According to r²SCAN, NbZrCu2 [P4mm, tetragonal] has a mean atomic volume of 16 Å^3/atom.
At the r2SCAN+rVV10 level, AgGaTeSe [I2_12_12_1, orthorhombic] shows a valence-band separation Ev1 − Ev2 of 0.01 eV.
According to r²SCAN, Ba2SrGa2Al3 [P6_3/mmc, hexagonal] has a principal EFG component Vzz at the Ba site of 0.10 ×10²¹ V/m², an asymmetry parameter of the electric field gradient at Ba of 0.00, a size of the Ba NMR quadrupolar coupling CQ of 0.581 MHz, a Ba NQR frequency ν_NQR (highest line) of 0.290 MHz, a principal EFG component Vzz at the Sr site of -0.34 ×10²¹ V/m² and an asymmetry parameter of the electric field gradient at Sr of 0.00.
According to r2SCAN + spin-orbit coupling, mobile electrons in K2PdCl4 [P4/mmm, tetragonal] has a Seebeck coefficient at 900 K and a carrier concentration of 1e+18 cm⁻³ of -701 uV/K, a Seebeck coefficient at 900 K and a carrier concentration of 1e+19 cm⁻³ of -504 uV/K, a Seebeck coefficient at 900 K and a carrier concentration of 1e+20 cm⁻³ of -307 uV/K and a Seebeck coefficient at 900 K and a carrier concentration of 1e+21 cm⁻³ of -120 uV/K.
At the RPA@r2SCAN level, Cs2Pt [Fm-3m, cubic] shows a ΔHf of -0.1 eV per atom.
At the r²SCAN level, InAlOCl [Pmmn] shows a density of 3.82 g/cm3, a signed distance to the hull of all other phases (positive above) of 82 meV/atom, a cohesive energy of 4.42 eV per atom and a Fermi-level density of states of 0.20 per eV per atom.
At the r²SCAN level, Ba2Mg [I4/mmm] shows a mean atomic volume of 51 Å^3/atom.
At the BEEF-vdW level, Cs2SeN2 [R-3m, rhombohedral] shows an elastic stiffness c13 of 6.51 GPa, an elastic stiffness c33 of 25.93 GPa, an elastic stiffness c44 of 6.88 GPa, a Hill-averaged Poisson ratio of 0.257, a polycrystalline P-wave velocity of 2.451 km s⁻¹ and an isotropic aggregate VS of 1.402 km s⁻¹.
At the HSE level, HgCdNiF6 [P-31c, trigonal] shows a largest sphere-integrated Ni moment magnitude of 1.76 μB.
At the r2SCAN+rVV10 level, P4/mbm V3B2(110) on R-3 BaSnF6(01-12) shows a minimum distance across the interface d_min of 2.03 Å and an interface dipole barrier of 0.639 eV.
At the the Boltzmann equation for a metal (r2SCAN, scaled by Ziman's formula, with PBEsol's spin-orbit correction) level, TaMo [Cmmm, orthorhombic] shows a ρph(77 K) from Ziman's formula (r2SCAN, with any SOC correction) of 0.99 micro-ohm cm.
At the HSE level, C15 TaV2 [Fd-3m, cubic] shows a Hill-averaged Poisson ratio of 0.476, a polycrystalline P-wave velocity of 4.695 km s⁻¹, an isotropic aggregate VS of 0.995 km s⁻¹ and a Debye temperature from elastic constants of 138.1 K. As measured, TaV2 (Fd-3m) has a Poisson's ratio of 0.375 (300 K, resonant ultrasound spectroscopy) and a Debye temperature of 295 K (polycrystal, from elastic constants, resonant ultrasound spectroscopy).
According to r²SCAN, ZnCdO2 [P4/mmm, tetragonal] (+3.6% uniaxial strain parallel to [001]) has a lowest q = 0 optical phonon frequency ν_opt (minus sign if imaginary) of -177.9 cm-1.
According to r2SCAN+U, TbMnO4 [I41/amd] has an ab-plane effective electron mass of 8.9 m_0 and a conduction-band effective mass along c of 2.8 m_0.
According to r²SCAN, α-Y2NCl3 has a ΔHf of -2.5 eV per atom.
According to optB86b-vdW, Te_Se in β-InSe (on 1 of 16 sublattice sites) (remark: doubtful: it includes the strain energy of another functional's geometry) has an energy of substitution of 0.5 eV.